Computed values

r²SCAN+rVV10 run on Rb2NpPuSe4 [#10] finished: calculated electronic band gap = 0.31 eV
DFT-HSE06 run on KCoI3 [P63/mmc] finished: calculated electronic band gap = 2.77 eV
DFT-HSE06 run on Ba6Cu2N [#14] finished: calculated electronic band gap = 0.00 eV
DFT-HSE06 run on Cd2Co3O8 [#2] finished: calculated electronic band gap = 2.33 eV
rVV10 run on Tl2Hg3Se4 [#15] finished: calculated electronic band gap = 0.81 eV [measured: optical gap = 1.57 eV (at an unstated temperature)]
DFT-HSE06 run on orthorhombic CdTiO3 [#62] finished: calculated electronic band gap = 3.73 eV [measured: band gap = 2.8 eV (powder, diffuse reflectance)]
DFT-HSE06 run on CrB-type YGe [#63], uniaxial strain ε = -3.6% along [100] finished: calculated electronic band gap = 0.00 eV [measured: unstrained YGe (Cmcm): band gap = 0 eV (metallic, no gap)]
DFT-r2SCAN run on HfTiC2 [#123] finished: calculated electronic band gap = 0.00 eV
DFT-HSE06 run on double perovskite Ca3OsO6 finished: calculated electronic band gap = 1.37 eV
DFT-HSE06 run on MnPdNi4 [#216], ↑↑↓↓ spin order finished: calculated electronic band gap = 0.00 eV
DFT-HSE06 run on C8H14Br2N2O2 [#14] finished: calculated electronic band gap = 5.57 eV
r²SCAN+U run on Mg2GeO4 [Cmmm], no spin finished: calculated electronic band gap = 4.55 eV [measured: Mg2GeO4 (spinel, Fd-3m): optical gap = 5.1 eV (film, spectroscopic ellipsometry)]